DFT results

With r2SCAN+rVV10, we obtain for CsCaPuBr6 (P-31c) an energy above the ground-state hull of 47 meV atom⁻¹, an E_coh per atom of 3.81 eV per atom, a mass per unit volume of 4.05 g cm⁻³ and a formation energy per atom including spin-orbit coupling of -2.058 eV per atom.

Calculations on ZnGa2GeN4 (I-42m) (+1.5% biaxial strain in the (001) plane) with HSE06+BSE yield a RI at 589 nm (incl. excitons) of 2.453.

With the bands' velocities (r2SCAN, with PBEsol's spin-orbit correction), we obtain for ReTaSc2C4 (P63/mmc) (spin-orbit: if heavy) a plasma energy ħω_p calculated with r2SCAN, including any SOC shift of 1.97 eV.

With GGA-PBEsol, we obtain for In2ZnCu2Se2S3 (Cm) a volume per atom of 22 Å³ per atom.

Calculations on ordered In0.8Al0.2P0.2Sb0.8 (R3m) with GGA-PBEsol yield an a-axis lattice constant of 4.467 Å, a c of 54.81 Å, a mass per unit volume of 5.283 g cm⁻³ and an average distance from each atom to its closest neighbor of 2.691 Å.

With r²SCAN, we obtain for strontium metasilicate (Pna21) a shear modulus of 22.1 GPa, a Young's modulus (Y) of 59.4 GPa, a Poisson ratio of 0.34, a mass per unit volume of 3.18 g cm⁻³, a hydrostatic bulk modulus of 62.0 GPa and a universal anisotropy factor AU of 3.4. As measured, SrSiO3 (Pm-3m) has a bulk modulus of 211 GPa (diamond-anvil cell P-V data). As measured, SrSiO3 (hexagonal SrSiO3) has a density of 3.65 g/cm³ (single crystal).

Calculations on W4VNb5 (P4/mmm) with r²SCAN yield a Nb–W nearest-neighbor distance of 2.77 Å and a Nb–V nearest-neighbor distance of 2.79 Å.

With r2SCAN+U, we obtain for ScNiZnO4 (C2/c) (for T = 300 K) a lattice heat conductivity of 15 W/mK, a kL (no isotope scattering) of 16 W/mK, a lattice thermal conductivity κL for 100 nm grains of 7.5 W/mK, a phononic thermal diffusivity of 5.3 mm²/s, a heat capacity at constant volume (Cv) of 2.92 MJ/(m³ K) and a heat-capacity-weighted anharmonic linewidth-to-frequency ratio in percent of 1.5.

Calculations on WVSiO5 (C2/c) with HSE06 yield a maximum atomic magnetic moment μ_max of 2.10 Bohr magnetons and a magnetization of 0.12 T.

With r²SCAN, we obtain for Ga3AuSr (I4mm) an ε2^inter(0.5 eV) of 44, an ε2^inter(0.75 eV) of 19, an ε2^inter(1 eV) of 21, an ε2^inter(1.25 eV) of 31, an ε2^inter(1.5 eV) of 37 and an ε2^inter(2 eV) of 14.

With HSE06 + spin-orbit coupling, we obtain for free carriers (electrons) in Sn3TeSeS (P21/m) a Seebeck coefficient α for a doping density of 1e+18/cm³ at 300 K of -334 μV/K, a Seebeck coefficient α for a doping density of 1e+19/cm³ at 300 K of -152 μV/K and a Seebeck coefficient α for a doping density of 1e+20/cm³ at 300 K of -44 μV/K.

With r2SCAN+rVV10, we obtain for In2Se2S (C2/m) a pressure coefficient of the band gap dE_g/dP of -15.9 meV/GPa, a computed band gap volume deformation potential of 0.30 eV, a computed dE_g^dir/d ln V of -0.49 eV and a hydrostatic bulk modulus of 19.0 GPa.

With r2SCAN + spin-orbit coupling, we obtain for RbScS2O8 (P-3m1) a hole-band spin splitting of 0.00 meV, a coefficient α of the SOC-induced valence-band spin splitting of 0.00 eV Å, a conduction-band spin splitting of 0.00 meV and a spin-splitting parameter α of the conduction band of 0.00 eV Å.

With r²SCAN, we obtain for CdRh2Gd2 (Immm) a CIELAB lightness L* of 75, an a* coordinate in CIELAB color space of 1, a b* of 0.00 and a C*ab of 1.

Calculations on YNaTe4O10 (P42/nbc) with HSE06 yield a computed band-gap energy of 4.5 eV.

Calculations on sodium carbide (I41/acd) with r²SCAN yield a shear modulus of 16.5 GPa, a Young's modulus (Y) of 42.3 GPa, a Poisson ratio of 0.28, a mass per unit volume of 1.64 g cm⁻³, a hydrostatic bulk modulus of 31.8 GPa and a universal anisotropy factor AU of 0.43. Experimentally, it has a density of 1.575 g/cm³ (288 K).